Computed values

Q: What does r2SCAN give for Cs4BaSr3Bi4 (space group I-42m) (+0.8% biaxial strain in the (001) plane)?
A: The calculated smallest direct gap is 1.135 eV.

Q: What does B3PW91 give for trigonal Ga₂In₄Se₅S (space group No. 156) (-2.4% axial strain in the [11̄00] direction)?
A: The calculated smallest direct gap is 1.720 eV.

Q: What does HSE06 give for orthorhombic ordered PbSbO₂Br₀.₅Cl₀.₅ (space group No. 38) (+0.8% axial strain in the [001] direction)?
A: The calculated smallest direct gap is 2.870 eV.

Task: estimate the HSE06 result for rhombohedral BiTeF (space group No. 166).
Answer: calculated smallest direct gap 1.658 eV

Q: What does HISS give for the (100) surface of CsRbPdSe2 (space group Imm2) (3.8 Å film)?
A: The calculated smallest direct gap is 1.694 eV.

Q: What does LDA give for Ag2TeI4 (space group I4/m) (-1.6% biaxial strain in the (100) plane)?
A: The calculated smallest direct gap is 1.405 eV.

Task: estimate the DD-RSH-CAM result for rhombohedral NaClF₆ (space group No. 166).
Answer: calculated smallest direct gap 7.186 eV

Q: What does r2SCAN+rVV10 give for AsSe (space group P21/c)?
A: The calculated smallest direct gap is 1.632 eV.

Q: What does QSGW give for wurtzite aluminium arsenide?
A: The calculated smallest direct gap is 2.965 eV.
Measurements on AlAs (F-43m) find a smallest direct gap of 3.0 eV (approximate).

Q: What does HSEsol give for monoclinic C₃H₃BrN₂O₃ (space group No. 11) ((100) biaxial strain, ε = +1%)?
A: The calculated smallest direct gap is 4.297 eV.

Task: estimate the HSE06 result for rhombohedral In₂ScYN₄ (space group No. 166) (+1.6% axial strain in the [0001] direction).
Answer: calculated smallest direct gap 2.980 eV

Task: estimate the r2SCAN result for cubic GaPtNb (space group No. 216).
Answer: calculated smallest direct gap 0.740 eV

Task: estimate the HSE06 result for orthorhombic TlRb₂As (space group No. 38).
Answer: calculated smallest direct gap 0.714 eV and orientationally averaged effective hole mass (harmonic average) 0.686 mₑ

Task: estimate the evGW0@r2SCAN result for rhombohedral ordered Sc₀.₂₅In₀.₅Al₀.₂₅N (space group No. 160).
Answer: calculated smallest direct gap 2.741 eV

Task: estimate the HSE12s result for monoclinic Cd₅ZnSe₃Te₃ (space group No. 6).
Answer: calculated smallest direct gap 1.099 eV

Q: What does mBJ give for GaSb (gallium(III) antimonide) (applied [110]–[001] shear of +2.25%)?
A: The calculated smallest direct gap is 0.714 eV.
Measurements on unstrained GaSb (zinc blende, F-43m) find a band gap of 0.72 eV (300 K, optical absorption).

Q: What does MN12-SX give for tetragonal Sc₂Pb₂O₅ (space group No. 123) (in the Ba₂Sc₂O₅ lattice)?
A: The calculated smallest direct gap is 1.928 eV.

Task: estimate the HSE06 result for the (100) facet of tetragonal ordered AlP₀.₂Sb₀.₈ (space group No. 82) (9.5 Å thick layer).
Answer: calculated smallest direct gap 0.796 eV

Q: What does r2SCAN give for Ca4Bi2O (space group I4/mmm) (+1% uniaxial strain along [100])?
A: The calculated smallest direct gap is 1.448 eV.

Task: estimate the HSEsol result for tetragonal zircon BiVO4 (space group I41/amd) (+0.75% uniaxial strain along [001]).
Answer: calculated smallest direct gap 3.791 eV

Task: estimate the PBEsol+D3 result for tetragonal AgNaBeSiSe₄ (space group No. 82) (-1.6% axial strain in the [110] direction).
Answer: calculated smallest direct gap 1.602 eV

Q: What does HSE06 give for In3GaAlN5 (space group R3m)?
A: The calculated smallest direct gap is 1.284 eV.

Task: estimate the optB88-vdW result for orthorhombic ordered Ga₀.₂₅Al₀.₇₅P₀.₇₅Sb₀.₂₅ (space group No. 25) (in the GaAl₃P₃As lattice).
Answer: calculated smallest direct gap 0.965 eV

Task: estimate the HSE06 result for Ca3N2 (space group P-3m1).
Answer: calculated smallest direct gap 2.896 eV
In experiments on Ca3N2 (α, anti-bixbyite, Ia-3), the band gap is 1.55 eV.